AM05 predicts that P4Sc5Se (R-3m) has a calculated band gap of 0.00 eV.
r2SCAN+rVV10 gives amorphous Si24As7Se69 (remark: a learned potential made the glass) a density ρ of 3.559 g/cm3, a Young's modulus of 11.343 GPa, a mean coordination of 2.553, a bond length (mean) of 2.318 Å and a per-atom formation energy of -0.299 eV per atom.
r²SCAN predicts that intermetallic MnPt5Ag2 (I4/mmm) has a saturation magnetisation μ_0M_s of 0.50 T and a spin polarisation at the Fermi level of -12 %.
r²SCAN predicts that ErS on 6H-SiC(000-1) has an interfacial energy σ of 1.43 J m-2.
r2SCAN shifted to the HSE06 gap gives Rb2SrPbF6 (Fm-3m) a n_∞ of 1.51, a clamped-ion dielectric permittivity ε(∞) of 2.29, a real refractive index (589 nm) of 1.53, an Abbe number (ν_d) of 45, a photon energy at which the direct absorption coefficient reaches 1 μm⁻¹ of 5.99 eV and a calculated offset of the absorption onset above the band gap of 0.13 eV.
r²SCAN gives La4IrGa12 (Im-3m) a formation enthalpy of -0.63 eV per atom.
an estimate of Ce³⁺'s light (PBEsol ΔSCF and a learned potential's force constants, scaled to measurement) gives Ca2MgO3 (calcium magnesium oxide) (P-3m1) an est. Ce(III) 5d-to-4f transition energy in emission of 2.26 eV.
GGA-PBEsol gives FeNiAl2 (P4/mmm) a θ_D from elastic constants of 623.7 K.
r²SCAN gives ordered Nb5Sn1.5Ge1.5 (Fmm2) an electronic DOS at the Fermi energy of 0.49 per eV per atom.
MEAM (force field) predicts that intermetallic CoPd2 (Immm) has a lowest optical-branch frequency at the BZ center (negative for an imaginary mode) of 153.7 1/cm.
r2SCAN+rVV10 gives LaScInN3 (lanthanum scandium indium nitride) (Imm2) a harmonic mean of the directional hole effective masses of 0.650 mₑ.
r²SCAN gives scandium tungstate (Pbcn) a self-trapping energy E_ST of a hole of 0.59 eV and a depth of the hole polaron level of 1.52 eV.
r²SCAN predicts that a (110) slab of HfZr5N3 (hafnium zirconium nitride) (Cmmm) (a half layer of N termination above Hf) has an E_surf of 2.02 J m-2.
r2SCAN+rVV10 gives GeS6Ti2Zn (Pnma) a formation enthalpy of -1.13 eV per atom.
r2SCAN+SOC predicts that holes in AuAsS (Pca21) (remark: The undoped crystal's own electrons and holes change the coefficient by 10 μV/K or more up to 10¹⁸ per cm³ at 600 K and up to 10¹⁹ at 900 K, and the second set's often at heavier doping and lower temperature too. Those values hang on the gap, and on giving electrons and holes the same relaxation time. r2SCAN usually makes a gap too narrow. HSE06 gives these bands a gap of 0.84 eV) has a thermopower S with 1e+18 carriers/cm³ at 300 K of 549 uV/K, a thermopower S with 1e+19 carriers/cm³ at 300 K of 352 uV/K, a thermopower S with 1e+20 carriers/cm³ at 300 K of 171 uV/K and a thermopower S with 1e+21 carriers/cm³ at 300 K of 45 uV/K.
HSE predicts that C6Nb2Si3W (P3m1) (remark: doubtful: it includes the strain energy of another functional's geometry) has a formation enthalpy of 0.04 eV per atom.
r2SCAN+rVV10 predicts that RuTa2O7 (ruthenium tantalum oxide) (P1) has a V/N of 11.5 Å³ per atom.
r²SCAN gives Sr16Ru15O48 (P-1) a n(Ru 4d) per atom summed over filled states of 5.8, an E_F-referenced center of mass of the occupied Ru 4d partial DOS of -4.29 eV, a n(O 2p) per atom summed over filled states of 5.0 and an E_F-referenced center of mass of the occupied O 2p partial DOS of -4.13 eV.
HSE predicts that AgInS2 (Pna21) has a net spin moment of 0.00 μB/atom.
r²SCAN predicts that intermetallic Mg5AgAu4 (P4/mmm) has an imaginary dielectric function ε_2 (interband only) at 3 eV of 2.6 and an imaginary dielectric function ε_2 (interband only) at 5 eV of 2.9.
r2SCAN+rVV10 shifted to the HSE06 gap gives C14H14S2 (P21) a n_∞ of 1.83, a clamped-ion dielectric permittivity ε(∞) of 3.34, a real refractive index (589 nm) of 1.88, a Δn (long-wavelength limit) of 0.073, a Δn at 589 nm of 0.084 and an Abbe number (ν_d) of 22.
r²SCAN predicts that Ca2LaTaO6 (Pc) has an elastic shear modulus of 67.5 GPa, a Young's modulus of 174 GPa, a transverse contraction ratio of 0.29, a density ρ of 6.04 g/cm3, a hydrostatic bulk modulus of 140 GPa and a universal elastic anisotropy (A_U) of 0.18.
r²SCAN gives Y2CuGe (yttrium copper germanide) (Amm2) an electronic DOS at the Fermi energy of 0.50 per eV per atom.
r2SCAN+U gives LiInMo3O8 (lithium indium molybdenum oxide) (P3m1) a root mean square atomic displacement (O, ∥ c, 298 K) of 0.069 Å and an rms thermal displacement of O atoms normal to the c axis at 298 K of 0.068 Å.